First-principles data

tetragonal BaIr$_{2}$Al$_{2}$ (P4/nmm); r²SCAN; elastic constant (C11): 164 GPa; elastic constant (C12): 62.4 GPa; elastic constant (C13): 78.0 GPa; elastic constant (C33): 125 GPa; elastic constant (C44): 41.0 GPa; elastic constant (C66): 41.8 GPa
alpha-PbO2-type GeO2 (Pbcn); r2SCANh; energy of formation: -1.80 eV per atom [measured: GeO2 (P3121): formation enthalpy -550 kJ/mol (298 K, thermochemical tables)]
hexagonal Ta$_{2}$GaN (P6$_{3}$/mmc), dilute F impurity; r²SCAN; heat of solution of F on N's site: -0.36 eV; heat of solution of F on N's site at saturation: 3.70 eV; change of volume by one atom of F on N's site: 3.5 Å³
Hf$_{3}$Ru electrode on amorphous Al$_{2}$O$_{3}$; r²SCAN (remark: a learned potential made the glass); work function of the parted electrode: 3.45 eV; unrelaxed work of separation: 3.33 J/m²
orthorhombic Sc$_{3}$Au (Pnma); r²SCAN; states at the Fermi level per eV per atom of its element (Sc 3d): 0.25; states at the Fermi level per eV per atom of its element (Au 5d): 0.027
TbMoO4F (P21/c); r²SCAN; highest phonon frequency: 995 cm-1; highest longitudinal phonon frequency at gamma: 995 cm-1; mean phonon frequency: 358 cm-1; Debye temperature of the mean phonon frequency: 686 K; widest phonon gap: 243 cm-1; zero point energy: 66.5 meV/atom
orthorhombic TlMnPuSe$_{3}$ (Cmcm); HSE06; calculated band gap: 2.37 eV
RuAsTe (P21/c), Ru vacancy; r2SCAN with HSE06 band edges (remark: further charges may be stable); zero phonon line (electron capture at charge 0): 0.83 eV; relaxation energy (electron capture at charge 0): 0.08 eV; emission peak if radiative (electron capture at charge 0): 0.75 eV; emission width at 300 K (electron capture at charge 0): 0.16 eV
Dy(OH)2Cl (P21/m); r2SCAN+rVV10; electron density of states mass: 0.98 m_e; effective density of conduction states at 300 K: 2.4e+19 per cm³; distance to the next conduction band: 0.82 eV
orthorhombic LaSi$_{2}$P$_{6}$ (Cmc2$_{1}$); r2SCAN shifted to the HSE06 gap; refractive index at 589 nm (along a): 3.75; refractive index at 589 nm (along b): 3.97; refractive index at 589 nm (along c): 3.78
Hf2Co3Ru (R-3m); r²SCAN; volume: 14.4 Å³ per atom
orthorhombic Ti$_{5}$Ga$_{2}$P$_{2}$ (Cmce); r²SCAN; electrons per atom (filled shells, P 3p): 3.7; band centre from the Fermi level (filled shells, P 3p): -4.58 eV
La2Fe2Ge2N (C2/m); r²SCAN; field gradient Vzz (Ge): 8.11 ×10²¹ V/m²; field gradient's asymmetry (Ge): 0.15; quadrupole coupling size (Ge): 38.4 MHz; highest NQR line (Ge): 6.40 MHz; field gradient Vzz (N): -0.82 ×10²¹ V/m²; field gradient's asymmetry (N): 0.27
triclinic C$_{9}$H$_{10}$AsNO$_{4}$ (P-1); r2SCAN+rVV10; calculated band gap: 3.21 eV
tetragonal NH$_{4}$Te$_{2}$ (I-42m); r2SCAN+rVV10; states at the Fermi level: 0.12 per eV per atom
CsTe2O6 (R-3m), at 300 K; r²SCAN; lattice thermal conductivity (a): 2.6 W/(m K); lattice thermal conductivity (b): 2.6 W/(m K); lattice thermal conductivity (c): 2.5 W/(m K)